rhombohedral CaPtZn2 (space group R3m, #160) / DFT (PBEsol) / bulk modulus K: 69 GPa
rhombohedral SrPb2Sb2 (space group R-3m, #166) / r²SCAN+rVV10 / EFG Vzz (Sr): 0.53 ×10²¹ V/m² / η of the EFG at Sr: 0.00 / size of the Sr NMR quadrupolar coupling CQ: 3.90 MHz / highest nuclear quadrupole resonance frequency of strontium: 0.650 MHz / EFG Vzz (Pb): -3.75 ×10²¹ V/m² / η of the EFG at Pb: 0.00
orthorhombic LiAl2SbTe2 (space group Cmc2_1, #36) / r²SCAN+rVV10 / V/N: 29.5 Å^3/atom
orthorhombic C8H10Li4O13 (space group C222_1, #20) / r²SCAN+rVV10 / C44: 13.3 GPa / C55: 9.8 GPa / C66: 22.7 GPa
tetragonal B2AsP (space group I-42d, #122) / r2SCAN meta-GGA / Pugh's ratio B/G: 1.00 / speed of longitudinal sound waves: 9.29 km s⁻¹ / vt: 6.08 km s⁻¹ / Debye velocity: 6.66 km s⁻¹ / Debye temperature TD: 851 K / amorphous limit of the lattice thermal conductivity: 2.2 W/m-K
Sr2Ag3 (space group Cmcm) / r2SCAN meta-GGA / interband imaginary permittivity ε″ at 3 eV: 3.7 / interband imaginary permittivity ε″ at 5 eV: 3.2
tetragonal BaMg4 (space group I4/mmm, #139) / r2SCAN meta-GGA / orbital-resolved DOS at EF for Ba 5d (eV⁻¹ per Ba atom): 1.09
monoclinic YSiF7 (space group P2_1/c, #14) / HSE06 hybrid DFT / calculated E_gap: 10.22 eV
monoclinic Ni(C2H3N)2Br2·4H2O (space group P2_1/c, #14) / r²SCAN+rVV10 (remark: the magnetic order is undecided) / total magnetic moment per atom: 0.07 μB per atom
tetragonal NdCu4Al8 (space group I4/mmm, #139) / r2SCAN meta-GGA / plasma frequency: 4.42 eV / vF,rms: 6.89 ×10⁵ m/s / λ × ρ0: 18.2 ×10⁻¹⁶ Ω m² / minimum plasma frequency: 4.35 eV / ωp,max: 4.57 eV / resistivity–mean free path product along the best axis: 16.8 ×10⁻¹⁶ Ω m²
rhombohedral K2PaTe3O12 (space group R-3m, #166) / r2SCAN meta-GGA / T_vis of a 10 nm film: 95 % / width of the hyperbolic frequency range: 0.91 eV / ⟨ε2^inter⟩ (800–2500 nm): 0.01
monoclinic YNiIn (space group C2/m, #12) / PET-OMat-S (machine-learned potential) / V/N: 20.9 Å^3/atom
orthorhombic Ta4GaC2 (130) (space group Cmcm, #63) / the study of adsorption in HSE06 (starting from r²SCAN's structures) / H adsorption energy (HSE06): -1.23 eV / Cl adsorption energy (HSE06): -2.30 eV / HSE06 adsorption energy of H relative to that of Cl: 1.07 eV
monoclinic FePS3 (space group C2/m, #12) / r²SCAN+rVV10 / bandgap pressure coefficient αP: -18.2 meV/GPa / calculated hydrostatic deformation potential of the gap (dE_g/dlnV): 0.53 eV / calculated direct-gap volume deformation potential aV: 0.47 eV / logarithmic derivative of the magnetic moment with respect to volume: 0.05 / bulk modulus B: 29.2 GPa [measured: bulk modulus = 61.1 GPa (low-pressure layered honeycomb phase, monoclinic, synchrotron powder XRD)]
orthorhombic ScPtAl2 (space group Cmcm, #63) / r2SCAN meta-GGA / reflectance at a wavelength of 450 nm: 48 % / reflectance at a wavelength of 550 nm: 53 % / reflectance at a wavelength of 633 nm: 56 % / reflectance at a wavelength of 650 nm: 57 %
Zn5SeTe4 (space group Imm2) / Stillinger-Weber (force field) (remark: without LO-TO splitting) / ω_max(Γ): 306 cm^-1
orthorhombic PtCuAl2 (space group Cmme, #67) / r2SCAN meta-GGA / formation enthalpy: -0.66 eV/atom
Y5Ru4Ag (space group P4/mmm) / r2SCAN meta-GGA / real part of the dielectric constant at a wavelength of 633 nm: -1.1 / ε″(633 nm): 12
amorphous Si3N4, H on N's site, mean over sites / HSE06 hybrid DFT (remark: this method failed its lab check in oxides; a learned potential made the glass; only 2 of 6 sites gave a value) / effective Hubbard U in charge state 0: 2.77 eV
SrTiSn3 (space group P63/mmc) / r2SCAN meta-GGA / EFG Vzz (Sr): 0.40 ×10²¹ V/m² / η of the EFG at Sr: 0.01 / size of the Sr NMR quadrupolar coupling CQ: 2.92 MHz / highest nuclear quadrupole resonance frequency of strontium: 0.486 MHz / EFG Vzz (Ti): -2.70 ×10²¹ V/m² / η of the EFG at Ti: 0.02
orthorhombic FeRuIr6 (space group Cmmm, #65) / AM05 (remark: not the ground state) / total magnetic moment per atom: 0.31 μB per atom
monoclinic TiMoSb4 (space group Cm, #8) / r2SCAN meta-GGA / nearest-neighbour bond length d(Mo–Sb): 2.78 Å / Sb–Sb nearest-neighbor distance: 2.81 Å / nearest-neighbour bond length d(Ti–Sb): 2.82 Å
trigonal Sr14Mg27Sb28 (space group P3, #143) / r2SCAN meta-GGA / elastic shear modulus: 24 GPa / elastic modulus (E): 60 GPa
tetragonal Mg30NiFeO32 (space group P4/mmm, #123) / r²SCAN+U / nearest-neighbour bond length d(Mg–O): 2.05 Å / nearest-neighbour bond length d(Fe–O): 2.09 Å / nearest-neighbour bond length d(Ni–O): 2.11 Å
Tb2Pt9Ge3 (space group C2/c) / r2SCAN meta-GGA (remark: 4f levels left out) / calculated E_gap with SO coupling: 0.00 eV
a-Al2HfO5, Y atom occupying a Hf site (Y_Hf), arithmetic mean over sites / HSE06 hybrid DFT (remark: this method failed its lab check; a learned potential made the glass) / acceptor ionization energy (0/−1): 0.97 eV / trap depth Ec − Et (0/−1): 4.77 eV
monoclinic Ca2AlSbO6 (space group C2/m, #12) / HLE17 / average electron effective mass: 0.52 m_0
monoclinic C6H14N4O2 (space group C2/c, #15) / r²SCAN+rVV10 / average Bader charge of C: 0.81 e / average Bader charge of H: 0.22 e / average Bader charge of O: -1.30 e / average Bader charge of N: -1.32 e
farringtonite-type Co3(PO4)2 (space group P2_1/c, #14) / r²SCAN+U / vibrational Helmholtz free energy at 50 K: 86 meV atom⁻¹ / vibrational Helmholtz free energy at 100 K: 85 meV atom⁻¹ / vibrational Helmholtz free energy at 200 K: 76 meV atom⁻¹ / vibrational Helmholtz free energy at 298 K: 62 meV atom⁻¹ / vibrational Helmholtz free energy at 600 K: -15 meV atom⁻¹ / vibrational Helmholtz free energy at 1000 K: -169 meV atom⁻¹
trigonal BaPdSbO6 (11-20) (space group P312, #149), film 7.9 angstroms in thickness / BLYP / electronic DOS in a window of about ±0.2 eV centered on the Fermi energy: 0.855 states/eV per atom
orthorhombic Zn2GeO3 (space group P2_12_12_1, #19) / r2SCAN meta-GGA / ρ_calc: 5.24 g/cc / energy above the lowest-energy combination of other phases: 70 meV atom⁻¹ / cohesive energy of the solid: 4.06 eV/atom
Mg2Pd4Sn3 (space group C2/m) / r2SCAN meta-GGA / ρ × λ (worst axis): 14.1 ×10⁻¹⁶ Ω m²